According to r2SCAN, BaCa2Sn intermetallic (Cmcm) has a number of electrons in occupied 5p states per Ba atom of 6.0, a barium 5p band centre (filled states only, Fermi level at zero) of -14.57 eV, a number of electrons in occupied 5s states per Sn atom of 1.7, a tin 5s band centre (filled states only, Fermi level at zero) of -7.11 eV, a number of electrons in occupied 5p states per Sn atom of 4.5 and a tin 5p band centre (filled states only, Fermi level at zero) of -1.66 eV.
According to r2SCAN, lanthanum platinum germanide (La2PtGe3) (Pmm2) has an elastic shear modulus of 44.6 GPa, a Young modulus of 115 GPa, a Poisson's ratio of 0.28, a density of 8.21 g/cm^3 and a bulk modulus of 86.3 GPa.
According to r²SCAN+U, MgFeSn2O6 (P1) (at 600 K) has a frequency below which phonons contribute 50% of κ_L in 100 nm grains of 80 cm^-1 and a frequency below which phonons contribute 90% of κ_L in 100 nm grains of 230 cm^-1.
At the r2SCAN level, lanthanum plutonium nitride (LaPuN3) (P-1) shows a magnetic moment per atom of 0.40 μB per atom.
According to r2SCAN, GeTe (P213) has a mean atomic volume of 27.5 Å3/atom. When GeTe (Fm-3m) is measured, the volume is 27.16 Å³/atom (diffraction).
At the r²SCAN+rVV10 level, cubic TaC(100)/orthorhombic BaPd(010) shows a work of separation per unit area of 0.92 J m⁻², a shortest interatomic distance across the interface of 3.03 Å and a Φ(TaC) − Φ(BaPd) of 1.42 eV.
According to r²SCAN+U, MnFeO(BO3) (Pnma) has a nearest-neighbour B–O distance of 1.35 Å, a nearest-neighbour Fe–O distance of 2.01 Å and a nearest-neighbour Mn–O distance of 2.08 Å.
At the r²SCAN+rVV10 level, an excess electron self-trapped as a small polaron in potassium sodium tin phosphide (K3Na2SnP3) (Cmce) (remark: no self-trapped carrier was found) shows a stabilisation energy of the self-trapped state of 0.00 eV.